When Ra2CrF6 in Cmce, orthorhombic is calculated with r²SCAN+U, the magnetic moment on the chromium atom is 3.06 μB.

We ran r²SCAN on Ni9CuGe2 in P4/mmm, tetragonal and found that its magnetic moment on the copper atom is 0.04 μB.

When CaBePu2N4 in Cmcm is calculated with r²SCAN, the magnetic moment on the plutonium atom is 3.60 μB.

We ran r²SCAN+U on AgMnF5 in P-1, triclinic and found that its magnetic moment on the silver atom is -0.35 μB.

When Sc2Zr in R32 is calculated with r²SCAN, the magnetic moment on the zirconium atom is -0.15 μB.

We ran r²SCAN on CoRh3 in Imm2, orthorhombic and found that its magnetic moment on the cobalt atom is 2.27 μB.

We ran r²SCAN on WFeRhIr in I-4m2, tetragonal and found that its magnetic moment on the tungsten atom is -0.22 μB, its magnetic moment on the iron atom is 2.93 μB, its magnetic moment on the rhodium atom is 0.11 μB and its magnetic moment on the iridium atom is 0.14 μB.

We ran r²SCAN+U+rVV10 on Rb2CuBrCl3 in Aea2, orthorhombic and found that its magnetic moment on the copper atom is 0.57 μB and its magnetic moment on the bromine atom is 0.10 μB.

We ran r²SCAN on Fe4Pd7Pt in P-1 and found that its magnetic moment on the platinum atom is 0.33 μB.

We ran r²SCAN on TlPdPu2S4 in Cmcm, orthorhombic and found that its magnetic moment on the palladium atom is -0.32 μB and its magnetic moment on the plutonium atom is 4.59 μB.

When MgTi2Fe8Ga in R3m, rhombohedral is calculated with r²SCAN, the magnetic moment on the magnesium atom is -0.15 μB and the magnetic moment on the gallium atom is -0.12 μB.

When Ti2Fe3Sn in P63/mmc, hexagonal is calculated with r²SCAN, the magnetic moment on the titanium atom is -1.13 μB and the magnetic moment on the iron atom is 2.47 μB.

We ran r²SCAN+U on SrMg30CrO32 in P4/mmm, tetragonal and found that its magnetic moment on the chromium atom is 3.02 μB.

When MnFeCoGe in F-43m, cubic is calculated with r²SCAN, the magnetic moment on the manganese atom is 2.97 μB, the magnetic moment on the iron atom is 0.21 μB and the magnetic moment on the cobalt atom is 1.04 μB. As measured, it has an ordered moment of 1.95 μB (polycrystal, for Mn, 295 K, XMCD sum rules) and an ordered moment of 0.82 μB (polycrystal, for Co, 295 K, XMCD sum rules).

We ran r²SCAN+rVV10 on Na4Ce3PaTe8 in R-3m and found that its magnetic moment on the cerium atom is 1.11 μB and its magnetic moment on the protactinium atom is 1.47 μB.

When LiPa2PuS4 in P2/m, monoclinic is calculated with r²SCAN, the magnetic moment on the plutonium atom is 4.82 μB.

When Li3CeNp2S6 in C2/m is calculated with r²SCAN, the magnetic moment on the cerium atom is 1.05 μB and the magnetic moment on the neptunium atom is 3.61 μB.

When NbMn4Ni15 in P4/mmm, tetragonal is calculated with r²SCAN, the magnetic moment on the niobium atom is -0.07 μB.

When Li3Ce3NpS8 in R-3m is calculated with r²SCAN, the magnetic moment on the cerium atom is 0.98 μB and the magnetic moment on the neptunium atom is 2.96 μB.

We ran r²SCAN+rVV10 on americium monotelluride in Fm-3m, cubic and found that its magnetic moment on the americium atom is 6.62 μB and its magnetic moment on the tellurium atom is -0.09 μB.

When MnFePt2 in P4/mmm, tetragonal is calculated with r²SCAN, the magnetic moment on the platinum atom is 0.24 μB.

We ran r²SCAN+U on Cs3NpCl8 in Cc, monoclinic and found that its magnetic moment on the neptunium atom is 2.25 μB.

When RbNa2NpI6 in R3 is calculated with r²SCAN+rVV10, the magnetic moment on the neptunium atom is 3.86 μB.

When MnPd8Pt2 in C2/m, monoclinic is calculated with r²SCAN, the magnetic moment on the manganese atom is 4.19 μB and the magnetic moment on the platinum atom is 0.29 μB.

We ran r²SCAN on Fr2NaRuF6 in Fm-3m and found that its magnetic moment on the ruthenium atom is 0.64 μB.

We ran r²SCAN on NiRh3Ir3 in P63/m and found that its magnetic moment on the nickel atom is 0.72 μB, its magnetic moment on the rhodium atom is 0.23 μB and its magnetic moment on the iridium atom is 0.25 μB.

We ran r²SCAN+U on SrLaMnO4 in Cmcm, orthorhombic and found that its magnetic moment on the manganese atom is 3.37 μB. Experiment gives SrLaMnO4 (K2NiF4 type, I4/mmm) an ordered moment of 3.3 μB (for Mn, neutron diffraction).

We ran r²SCAN+rVV10 on CaScSb in I4/mmm, tetragonal and found that its magnetic moment on the scandium atom is 0.50 μB.

We ran r²SCAN on VMnIr6 in P4/mmm and found that its magnetic moment on the vanadium atom is 0.41 μB and its magnetic moment on the manganese atom is 3.50 μB.

We ran r²SCAN on Ni7PdPt3 in P1, triclinic and found that its magnetic moment on the palladium atom is 0.28 μB.

We ran r²SCAN+U+rVV10 on InCrSn2Cl8 in P-1 and found that its magnetic moment on the chromium atom is 2.72 μB.

When MnPdPt4As in P4/mmm is calculated with r²SCAN, the magnetic moment on the manganese atom is 4.21 μB, the magnetic moment on the palladium atom is 0.14 μB and the magnetic moment on the platinum atom is 0.08 μB.